DFT results

Formula & Symmetry & System & measured & Functional & Remark & Result \\
\hline
CaCdF4 & P4/mmm & - & - & DFT-HSE06 & - & computed least direct gap 6.60 eV; computed band gap with spin-orbit coupling 6.37 eV \\
monoclinic HfO2 & P21/c & C on O's site next to S on O's site & - & DFT-HSE06 & a level of C_O–S_O may be missing & net spin moment (charge +2) 0 μB; net spin moment (charge +1) 1 μB; net spin moment (charge 0) 0 μB; net spin moment (charge -2) 0 μB \\
Si3C & P-4m2 & - & - & DFT-r2SCAN & - & highest mode slope 4.9 cm-1/GPa; highest mode Gruneisen parameter 1.03; bulk modulus 132 GPa \\
Ag$_{2}$CrS$_{2}$F & P$\bar{3}$m1 & - & - & DFT-r2SCAN & - & shear modulus 15 GPa; Young's modulus 43 GPa \\
ZrPdSi & Pnma & In substituting for Pd, 1 in 8 & - & MACE-MPA-0 (machine-learned potential) & - & substitution energy 1.98 eV \\
TiV$_{2}$Ir$_{9}$ & P4/mmm & - & - & DFT-r2SCAN & - & field gradient Vzz (Ti) 0.23 ×10²¹ V/m²; field gradient's asymmetry (Ti) 0.00; quadrupole coupling size (Ti) 1.39 MHz; highest NQR line (Ti) 0.297 MHz; field gradient Vzz (V) 0.03 ×10²¹ V/m² \\
Hg0.1875Mg0.8125S/Hg0.625Zn0.375S on GaAs(110) & - & - & - & HSE06 with spin–orbit coupling & - & electron barrier from the first layer into the second -1.092 eV; hole barrier from the first layer into the second -0.881 eV; computed first layer's gap 3.206 eV; computed second layer's gap 1.234 eV \\
GdCBr & C2/m & - & - & r2SCAN+rVV10 & - & nearest neighbours (C–C) 1.33 Å; nearest neighbours (Gd–C) 2.35 Å; nearest neighbours (Gd–Br) 2.90 Å \\
CaLa2PtAl3Ge2 & Amm2 & - & - & DFT-r2SCAN & - & mean Bader charge (Ca) 1.35 e; mean Bader charge (La) 1.38 e; mean Bader charge (Pt) -3.42 e; mean Bader charge (Al) 0.96 e; mean Bader charge (Ge) -1.79 e \\
LiNiO2 & P21/c & - & LiNiO2 (R-3m): band gap = 0.4 eV (powder) & DFT-HSE06 & - & computed least direct gap 2.62 eV \\
Rb2KBiBr6 & P21/c & - & - & r2SCAN+rVV10 & - & mean Bader charge (Rb) 0.86 e; mean Bader charge (K) 0.84 e; mean Bader charge (Bi) 1.55 e; mean Bader charge (Br) -0.68 e \\
BaGeRuO$_{6}$ & P312 & - & - & DFT-r2SCAN & - & energy above hull 55 meV/atom; cohesive energy 5.04 eV/atom; density 5.21 g/cm³ \\
CoIrGa$_{2}$ & Fm$\bar{3}$m & - & - & DFT-r2SCAN & - & elastic constant (C11) 256 GPa; elastic constant (C12) 172 GPa; elastic constant (C44) 91.6 GPa \\
CoGa$_{4}$ & R$\bar{3}$m & - & - & DFT-r2SCAN & - & mean Bader basin volume (Co) 13.7 Å³; mean Bader basin volume (Ga) 17.3 Å³ \\
C$_{13}$H$_{14}$Cl$_{2}$SiZr & P$\bar{1}$ & - & - & r2SCAN+rVV10 & - & elastic constant (C45) -0.7 GPa; elastic constant (C46) 3.3 GPa; elastic constant (C56) -0.8 GPa \\
Rb$_{2}$KInF$_{6}$ & I4/m & - & - & DFT-r2SCAN & - & formation energy -2.99 eV/atom \\